Formula  Symmetry  System  measured  Method  Remark  Result
CaY2Ir9 intermetallic  R-3m  -  -  r²SCAN  -  unscreened plasma energy of the conduction electrons 3.13 eV; lowest bare plasma energy over all polarisations 3.04 eV; lowest volume plasmon energy Ep 14.55 eV; localized surface plasmon resonance quality factor −ε1/ε2 at 633 nm 0.29; opaque-surface solar absorptance α_sol 35 %; visible transmittance T_vis at a film thickness of 10 nm 16 %
NbPd9Ag2 intermetallic  P4/mmm  lithium-for-silver substitution, 1/4 substitution  -  r²SCAN  -  ΔE_sub -0.8 eV
Kr  Im-3m  -  Kr (Fm-3m): band gap 11.6 eV (exciton series limit in absorption and reflection)  HISS  -  theoretical smallest valence-to-conduction band gap at the same k-point 9.274 eV
Y3Ru3Zn  Cmcm  -  -  r²SCAN  -  DOS at EF 0.61 per eV per atom
AlN(11-20) covered by VIr3(110)  -  -  -  r2SCAN+rVV10  -  shortest nearest-neighbor distance across the interface 2.05 Å; interface dipole potential 0.264 eV
cesium potassium plutonium fluoride (CsK2PuF6)  R3  -  -  r2SCAN+U  -  magnetic moment per atom 0.5 μB/atom
Sr3ZnGa2  Cmmm  -  -  r²SCAN  -  unscreened plasma energy of the conduction electrons 4.91 eV; lowest bare plasma energy over all polarisations 4.78 eV; lowest volume plasmon energy Ep 10.60 eV; localized surface plasmon resonance quality factor −ε1/ε2 at 633 nm 0.79; opaque-surface solar absorptance α_sol 33 %; visible transmittance T_vis at a film thickness of 10 nm 38 %
Mn2FePtPd2 intermetallic  P4mm  uniaxial strain ∥ [110]: +1.5%  -  MACE-MPA-0 (machine-learned potential)  not the ground state  ΔE vs. the undeformed cell 1.224 meV/atom; uniaxial normal stress (compression negative) 1.754 GPa
ordered Bi2Te1.5S1.5  R3m  -  -  derived from AMSET without the carriers' screening of phonons (r2SCAN's bands fitted to HSE06's, with spin-orbit coupling), and from the phonons' Boltzmann equation (r2SCAN+D4)  -  ZT_max (p-type, T = 600 K, κph scaled from 300 K) 0.125
Ta2Mo2S7Se  Cm  -  -  rev-vdW-DF2  -  theoretical band gap 0.0 eV
thallium mercury tin chloride (Tl2HgSnCl4)  C2/m  -  -  r2SCAN+rVV10  -  electron DOS effective mass 0.63 m_0; effective density of states in the conduction band at 300 K 1.3e+19 per cm³; energy separation to the next conduction band 1.09 eV; effective mass (holes) 0.53 m_0; DOS effective mass m*_DOS (holes) 0.54 m_0; effective density of states at the valence band edge at 300 K 9.8e+18 per cm³
chalcopyrite CuAlTe2  -  carriers: holes  -  a model fitted to full electron-phonon transport (PBEsol, on bands fitted to HSE06's, with spin-orbit coupling)  -  optimal orientation-averaged p-type S²σ from a model fitted to full e-ph matrix elements 20 μW/(cm K²)
Mg2NiZn2 intermetallic  C2/c  -  -  r²SCAN  -  Ni-3d N(EF) per eV per Ni atom 0.42; Zn-3d N(EF) per eV per Zn atom 0.007
TaW3Mo  Fmm2  -  -  HSE  -  theoretical band gap 0.0 eV
FeSbTe  Pmn21  -  -  r²SCAN  -  Fe-site μ_spin magnitude (incl. SOC) 1.55 μB
Ca4InGa3  Pmm2  -  -  r²SCAN  -  volume 27 Å3/atom
SrNbIr  P4/nmm  (100) surface, 6.8 Å film  -  DFT-LDA  doubtful: it includes the strain energy of another functional's geometry  γ_surf 1.7 J/m^2
YPd3Ga4  P4/mmm  -  -  r²SCAN  -  volume 18 Å3/atom
C24H32I6N4Pb  P-1  -  -  r2SCAN+rVV10  -  closest N–H contact distance 1.03 Å; closest H–C contact distance 1.08 Å; nearest-neighbour C–C distance 1.37 Å; closest H–I contact distance 2.50 Å; closest Pb–I contact distance 3.20 Å
Sr3Au3In8 intermetallic  C2/m  -  -  r²SCAN  -  volume 26 Å3/atom
Mg7Al3 intermetallic  C2/m  -  -  r²SCAN  -  optical absorption per unit volume of a small spherical particle in water between 400 and 700 nm 5.1 μm²/μm³; optical absorption per unit volume of a small spherical particle in water between 700 and 1350 nm 1.5 μm²/μm³
sodium lanthanum tantalum sulfide (NaLa2TaS6)  R3  -  -  MACE-MPA-0+D3(BJ) (machine-learned potential)  -  volume 24 Å3/atom
La3CuO2S3  Pnma  600 K  -  r²SCAN  -  median mean free path of heat carriers 17 nm; median speed of heat-carrying phonons 2.4 km s⁻¹; median heat-carrier lifetime 5.7 ps
strontium magnesium rhodium antimonide (Sr2MgRh4Sb3)  P-4m2  -  -  r²SCAN  -  main component Vzz of the EFG tensor at Sr 1.91 ×10²¹ V/m²; ηQ(Sr) 0.33; Sr quadrupolar coupling magnitude 14.1 MHz; highest Sr NQR frequency 2.32 MHz; main component Vzz of the EFG tensor at Mg 0.55 ×10²¹ V/m²; ηQ(Mg) 0.00